Computed values

HfZrN2 in P-6m2 by PBEsol => heat of formation -1.93 eV per atom
Ti4Zn3Al2 in C2/m, no. 12 by r²SCAN => ωp 2.34 eV, root-mean-square Fermi velocity 2.60 ×10⁵ m/s, ρλ 25.6 ×10⁻¹⁶ Ω m², ωp,min 1.54 eV, maximum plasma energy ħω_p 2.86 eV, product of resistivity and electron mean free path along the most favourable axis 17.1 ×10⁻¹⁶ Ω m²
C11H16Cl2N2OPd in C2 by r2SCAN+rVV10 shifted to the HSE06 gap => long-wavelength index of refraction 1.74, optical dielectric constant 3.02, index of refraction at 589 nm 1.77, Δn (long-wavelength limit) 0.185, birefringence value (Δn) at λ = 589 nm 0.206, Abbe number 31
Na2O in I41/amd by SevenNet-l3i5 (machine-learned potential) => atomic volume 15.9 A^3/atom; vs observed: Na2O (Fm-3m): volume = 14.25 Å³/atom (diffraction)
film of TlInSe2(211) on ZnIn2Te4(100) by r2SCAN+rVV10 => work of separation W_sep 0.227 J m⁻², shortest nearest-neighbour distance across the interface 2.97 Å, dipole-induced potential shift at the interface 0.426 eV
C4H6 in C2/m by OFR2 (remark: doubtful: it includes the strain energy of another functional's geometry) => heat of formation 0.06 eV per atom
Y2ZrS5 in Pnma by r²SCAN => energy above hull (E_hull) 0.0 meV/atom, crystal binding energy relative to isolated atoms 5.77 eV per atom, mass density 4.36 g cm⁻³
C28H30MnN4O8 in P-1 by r2SCAN+rVV10 => energy above hull (E_hull) 147 meV/atom, crystal binding energy relative to isolated atoms 5.00 eV per atom, mass density 1.55 g cm⁻³
K2Cd2O3 in P21/c by r²SCAN => mean vibrational wavenumber of the K sublattice 127 cm^-1, mean vibrational wavenumber of the Cd sublattice 125 cm^-1, mean vibrational wavenumber of the O sublattice 325 cm^-1
Ge2SSe3 in P-1, no. 2, lattice parameters set to Hf2SSe3 values by rev-vdW-DF2 => density of electronic states g(E) within roughly 0.4 eV on either side of the Fermi level 0.509 states/eV per atom
SiP2O7 in P-1, no. 2 by r²SCAN => minimum phosphorus–oxygen bond distance d_min 1.51 Å, minimum silicon–oxygen bond distance d_min 1.75 Å
Nb2MoRu4Cu in P4/mmm, no. 123, lattice parameters set to Nb2MoRu4Ag values by PBEsol => density of electronic states g(E) within roughly 0.2 eV on either side of the Fermi level 0.855 states/eV per atom
tetragonal Ru2Si3 by r2SCAN + spin-orbit coupling (remark: The undoped crystal's own electrons and holes change the coefficient by 10 μV/K or more up to 10¹⁸ per cm³ at 600 K and up to 10¹⁹ at 900 K, and the second set's often at heavier doping and lower temperature too. Those values hang on the gap, and on giving electrons and holes the same relaxation time. HSE06 gives these bands a gap of 0.87 eV) => undoped Seebeck coefficient at 300 K in the density-of-states scattering model 838 μV K⁻¹, undoped Seebeck coefficient at 600 K in the density-of-states scattering model 439 μV K⁻¹, undoped Seebeck coefficient at 900 K in the density-of-states scattering model 288 μV K⁻¹
K3Li2Ba3Al4O2(BO3)6F in P-62c, no. 190 by r²SCAN => m* of holes parallel to the (001) plane 9.7 mₑ, hole effective mass along c 30 mₑ
Sr2ZrO4 in Pbam, Li on Sr's site, in the growth that favours it most by r2SCAN with HSE06 band edges => defect formation energy with EF halfway between the VBM and CBM 0.33 eV
Y2InGaC2O2 in P3m1, no. 156 by SevenNet-0+D3(BJ) (machine-learned potential) => single-crystal elastic constant C44 29.10 GPa, ν_VRH 0.363, longitudinal wave velocity of the polycrystalline aggregate 5.988 km/s, polycrystalline shear wave velocity 2.777 km/s, elastic Debye temperature θD 380.0 K
AlNbCN in P3m1, no. 156, Hf dopant on a Nb site (Hf(Nb)) (next to 1 C and 4 N), 1/12 substitution by HSE06 => substitution energy -0.85 eV
Cu3Pd4O12 in Im-3, no. 204 by r²SCAN => atomic volume 10.6 A^3/atom
YPtAl6 in P4/mmm, no. 123 by r²SCAN => nearest-neighbour spacing d(Al–Al) 2.48 Å, minimum platinum–aluminum bond distance d_min 2.54 Å, minimum yttrium–aluminum bond distance d_min 3.21 Å
Ti5VCrSb in Pmm2, no. 25, double counting: fixed, bands: pbesol, kelvin: 600 by PBEsol+DMFT at 600 K with a fixed double counting => minimum of the magnetic-ion character at the VBM and at the CBM (DMFT, 0 if gapless or if the gap is set by a wide band) 0.00 %
BaCaMnO4 in I4mm, no. 107, uniaxial strain ∥ [001]: +1.5%, transverse dimensions constant by r2SCAN-L => magnetic moment 0.00 μB/atom
Zr5AgPb3 in P63/mcm, no. 193, neutral vacancy on the Ag sublattice (V(Ag)), Ag-rich regime by r²SCAN => unrelaxed defect formation energy 0.67 eV, ΔM_net 0.0 Bohr magnetons
4H-SiC, defect pair of a C-on-Si antisite defect and a S dopant on a C site (C(Si)–S(C)) by HSE06 (remark: C_Si–S_C(+2) can rearrange into a lower defect; C_Si–S_C can rearrange into a lower defect) => binding energy Eb for EF at the VBM (energy released on pairing) 0.82 eV
Co2TaAl in Fm-3m, no. 225 by r²SCAN => CIE 1976 lightness 76, CIE a* -5, b* -3, C* 6